r²SCAN predicts that CaZr4N6 in Cmcm has a bulk over shear modulus of 1.78, a longitudinal sound speed of 7.58 km/s, a transverse sound speed of 4.30 km/s, a mean sound speed of 4.78 km/s, a Debye temperature of 604 K and a minimum lattice thermal conductivity of 1.6 W/(m K).

r2SCAN+U predicts that MnZrF6 in R-3 has a distance to the next valence band of its spin of 0.01 eV.

r2SCAN+D3 gives NdN in Fm-3m a volume of 17.0 Å³ per atom. In experiments on it, the volume is 17.08 Å³/atom (diffraction).

r²SCAN predicts that K2SrCdF6 in P2_1/c has an electron mass (at 11° from the normal to the bc plane) of 0.58 m_e and an electron mass (across that direction) of 0.59 m_e.

r²SCAN predicts that K2Ag2GeS4 in Fddd (at 300 kelvin) has a cubic forces at classical thermal displacements percent of harmonic of 23, a four phonon percent of heat carrying phonons scattering of 25 and a tunnelling percent of conductivity of 29.

r2SCAN with HSE06 band edges gives F on O's site in rutile HfO2 in P42/mnm a transition level above valence band (+1/0) of 5.14 eV and a transition level below conduction band (+1/0) of 0.49 eV.

r²SCAN predicts that BaAl4S7 in Pmn2_1 (remark: signs depend on the cell's orientation) has an electrons' part of the Pockels coefficient (r33) of 1.01 pm/V, an electrons' part of the Pockels coefficient (r13) of -0.50 pm/V, an electrons' part of the Pockels coefficient (r23) of -0.38 pm/V, an electrons' part of the Pockels coefficient (r51) of -0.50 pm/V and an electrons' part of the Pockels coefficient (r42) of -0.37 pm/V.

r²SCAN gives CoNi5Pt6 in Immm a mean Bader charge (Co) of 0.65 e, a mean Bader charge (Ni) of 0.42 e and a mean Bader charge (Pt) of -0.46 e.

HSE06 gives GeO2N in Pm a calculated band gap of 5.47 eV.

B3LYP predicts that WB4 in P6_3/mmc has an energy of formation of -0.18 eV per atom.

r2SCAN+rVV10 predicts that K2Cu5Te5 in Cmcm has a bulk modulus of 31 GPa.

r2SCAN+rVV10 predicts that K3Sc2CrSe6 in C2/m has an energy of formation of -1.62 eV per atom.

r2SCAN+rVV10 gives K2MoO2S2 in C2/c a volume of 22.4 Å³ per atom.

r²SCAN predicts that Ti3Rh2Zn in P-3m1 has a field gradient Vzz (Rh) of 2.24 ×10²¹ V/m², a field gradient's asymmetry (Rh) of 0.00, a field gradient Vzz (Zn) of -1.72 ×10²¹ V/m², a field gradient's asymmetry (Zn) of 0.00, a quadrupole coupling size (Zn) of 5.06 MHz and a highest NQR line (Zn) of 1.52 MHz.

r²SCAN predicts that YScCTe in P6_3mc has an energy of formation of -1.08 eV per atom.

HSE06 with spin–orbit coupling gives Ba2GeAs2 in P2_1/c a undoped Seebeck coefficient (600 K) of -290 μV/K and a undoped Seebeck coefficient (900 K) of -239 μV/K.